## rhombohedral CsGeBr$_3$ in R3m
r2SCAN+rVV10 results
theoretical band gap: 1.20 eV

## Ba$_3$PI$_2$ in C2/m
hybrid DFT (HSE06) results
theoretical band gap: 0.00 eV

## ordered Rb$_{0.2}$K$_{0.8}$F in C2/m, (110) face, film thickness 10.8 Å
HISS results
theoretical band gap: 6.81 eV

## NiCu$_2$Sn$_2$ in P$\bar{6}$m2, +3.6% shear deformation between [1$\bar{1}$00] and [0001]
hybrid DFT (HSE06) results
theoretical band gap: 0.00 eV

## HfNbPtS$_6$ in P3m1, -4.5% (0001) biaxial strain
HSE06+D3(BJ) results
theoretical band gap: 0.00 eV

## Ca$_2$Fe(PO$_4$)$_2$·2H$_2$O in P$\bar{1}$
hybrid DFT (HSE06) results
theoretical band gap: 4.26 eV

## TlAuI$_3$ in C2/m
r2SCAN+rVV10 results
theoretical band gap: 0.69 eV

## NaTl$_2$NbSe$_4$ in I$\bar{4}$2m
DFT (PBEsol) results
theoretical band gap: 1.61 eV

## Ca$_3$H$_5$Br in Cmcm
hybrid DFT (HSE06) results
theoretical band gap: 3.11 eV

## TlGaSSe in P3m1
DFT (LDA) results
theoretical band gap: 0.19 eV

## Sr$_3$Sn$_2$VO$_9$ in C2/m
r2SCAN+U results
theoretical band gap: 1.34 eV

## C6H14N2 in P21/c
PBEsol+D3 results
theoretical band gap: 4.38 eV

## MnFe$_2$Pt in I4/mmm
DFT (r2SCAN) results
theoretical band gap: 0.00 eV

## K$_2$PmTbO$_4$ in P2/m
DFT (r2SCAN) results
remark: 4f levels left out
theoretical band gap: 4.24 eV

## AgAu6Ga2 in Amm2
DFT (r2SCAN) results
theoretical band gap: 0.00 eV

## Ba$_3$CaNp$_2$O$_9$ in C2/m
hybrid DFT (HSE06) results
theoretical band gap: 3.02 eV

## BaCo$_2$V$_2$O$_8$ in R$\bar{3}$
hybrid DFT (HSE06) results
theoretical band gap: 3.57 eV

## Li$_2$O in P4$_2$/mnm
DFT (PBEsol) results
theoretical band gap: 3.48 eV
measured: Li2O (Fm-3m): optical gap = 6.6 eV (optical absorption)

## AgSe in I4/m
hybrid DFT (HSE06) results
theoretical band gap: 0.00 eV

## C$_{10}$H$_8$Cl$_2$O$_3$ in Cc
hybrid DFT (HSE06) results
theoretical band gap: 3.72 eV

## VCrAl$_4$ in C2
DFT (r2SCAN) results
theoretical band gap: 0.00 eV

## Mg7Hg8SnSi16As32 in I-4
HSEsol results
theoretical band gap: 0.09 eV

## ordered In$_{0.2}$Ga$_{0.4}$Al$_{0.4}$As in Imm2, fixed InGa$_2$Al$_2$P$_5$ cell
DFT (PBEsol) results
theoretical band gap: 0.98 eV

## ReHg$_8$As$_7$P$_8$ in P1
hybrid DFT (HSE06) results
remark: without spin-orbit coupling
theoretical band gap: 0.07 eV